Calculations on Cd3Se2S in Cc, monoclinic with r²SCAN+rVV10 and r²SCAN yield a position of the strongest infrared absorption band of 170 cm-1, an intensity of the strongest infrared line of 237 km/mol, an IR intensity summed over all modes of 1245 km/mol and an ωLO,max of 287 cm-1.
Calculations on Ga4AlN2As3 in R3m, rhombohedral (in the Ga4AlN2P3 lattice) with rMGGAC yield a calculated band gap of 0.0 eV.
Calculations on BaZn2Al in R-3m, rhombohedral with HSE06 yield an electronic DOS in a window of about ±0.4 eV centered on the Fermi energy of 0.537 states/eV per atom.
Calculations on CdGePAs in Cc, monoclinic with PBEsol (remark: doubtful: the gap is so narrow that the bands may be inverted) yield a CBM effective mass of 0.03 m0.
With r2SCAN, we obtain for Ca2Cu3AuSn4 in P-4m2, tetragonal a real part of the relative permittivity at 633 nm of -6.9 and an absorptive part ε2 of the complex permittivity for 633 nm light of 9.8.
Calculations on MnFePtNi in P4mm with LDA (remark: not the ground state) yield a magnetic moment per atom of 1.9 μB/atom.
Calculations on Ta5W4Ru(110) surface in P4/mmm, tetragonal (4.5 Å thick) with rev-vdW-DF2 (remark: doubtful: it includes the strain energy of another functional's geometry) yield a surface energy of 3.2 J m⁻².
Experimentally, CuAl2 (I4/mcm) has a volume of 14.96 Å³/atom (diffraction). With HISS, we obtain for CuAl2 in P21/m, monoclinic a mean atomic volume of 14 Å3/atom.
Calculations on ZrAuIn in F-43m, cubic with r2SCAN yield a second-order elastic constant C11 of 179 GPa, a second-order elastic constant C12 of 88.8 GPa and a second-order elastic constant C44 of 64.7 GPa.
Calculations on RbTcCl6 in R-3m, rhombohedral with r²SCAN+rVV10 yield a 4p orbital population per Rb atom (occupied states) of 6.0, a mean energy of the filled rubidium 4p states measured from the Fermi level of -9.07 eV, a 4d orbital population per Tc atom (occupied states) of 5.0, a mean energy of the filled technetium 4d states measured from the Fermi level of -3.44 eV, a 3p orbital population per Cl atom (occupied states) of 5.3 and a mean energy of the filled chlorine 3p states measured from the Fermi level of -2.14 eV.
With r²SCAN+U, we obtain for Mn(SeO3)2 in P21/c a Curie point of 22 K, a mean-field critical temperature of 29 K, a Curie-Weiss temperature θCW of 29 K, an energy span of the magnon dispersion of 10 meV, a quadratic spin-wave dispersion coefficient of 24 meV Å² and an exchange stiffness of 0.23 pJ/m.
Calculations on La2Mg3Ni2In in Cm with r2SCAN yield a La-5d N(EF) per eV per La atom of 0.68, a La-4f N(EF) per eV per La atom of 0.069, a Ni-3d N(EF) per eV per Ni atom of 0.30, an In-5s N(EF) per eV per In atom of 0.022 and an In-5p N(EF) per eV per In atom of 0.45.
Calculations on InGaP2 (100) [P-4m2] [zincblende (110)]/AlInAs2 (100) [P-4m2] [zincblende (110)] with HSE06 (remark: not checked against measurements) yield a valence-band edge of InGaP2 above that of AlInAs2 of -0.28 eV and a conduction-band edge of InGaP2 above that of AlInAs2 of 0.11 eV.
With r²SCAN with HSE06 band edges, we obtain for a Zn vacancy in Zn3GaAlSe6 in R3, rhombohedral an emission FWHM at 300 K for hole capture in charge state -2 of 0.29 eV.
Calculations on ReTeS in F-43m, cubic with r2SCAN yield a second-order elastic constant C11 of 134 GPa, a second-order elastic constant C12 of 53.2 GPa and a second-order elastic constant C44 of 54.7 GPa.
With r2SCAN, we obtain for VRu2Ir in Cmcm, orthorhombic an enthalpy of formation of -0.3 eV atom⁻¹.